Computed values

Crystal & Space group & System & Method & Surface ionization energy [eV] & experiment \\
\hline
PtNiSr$_3$O$_6$(01$\bar{1}$2) surface & R$\bar{3}$c & O-terminated, with Sr beneath, from the bulk band edges & hybrid DFT (HSE06) & 5.74 & - \\
Al$_8$Sr$_{14}$Ge$_3$(10$\bar{1}$1) surface & R$\bar{3}$ & terminated by SrAl (out of Sr$_3$Al$_2$), with Al beneath, from the bulk band edges & hybrid DFT (HSE06) & 2.94 & - \\
GaInO$_3$ II(0001) surface & - & terminated by half a layer of GaO, with O beneath, from the bulk band edges & DFT (r2SCAN) & 7.21 & - \\
Fe$_2$MgO$_4$(1 1 0) surface & Imma & terminated by half a layer of Fe, with MgFeO$_4$ beneath, from the bulk band edges & r²SCAN+U & 5.60 & - \\
Sb2Se3 & P21/c & (11-2) surface, ending in Se over Se (out of SbSe), half a plane of Se, Sb (out of SbSe) and Sb, from the bulk band edges & r²SCAN+rVV10 & 5.74 & Sb2Se3 (orthorhombic, Pbnm setting, Pnma): surface ionisation energy 5.13 eV ((100) face, XPS valence band edge and secondary electron cut-off) \\
Sn$_2$Pt$_2$VSc(0 1 0) surface & Pmn2$_1$ & ScSn-terminated, with Pt beneath, from the bulk band edges & hybrid DFT (HSE06) & 4.03 & - \\
Cd$_2$HgS$_3$(0 1 0) surface & Cc & HgCdS$_2$-terminated, with Cd$_2$S$_2$ beneath, from the bulk band edges & r²SCAN+rVV10 & 6.23 & - \\
ZrHf$_2$Mg$_3$N$_6$(1 1 1) surface & C2/m & MgHfN$_2$-terminated, with MgZrN$_2$ beneath, from the bulk band edges & DFT (r2SCAN) & 4.48 & - \\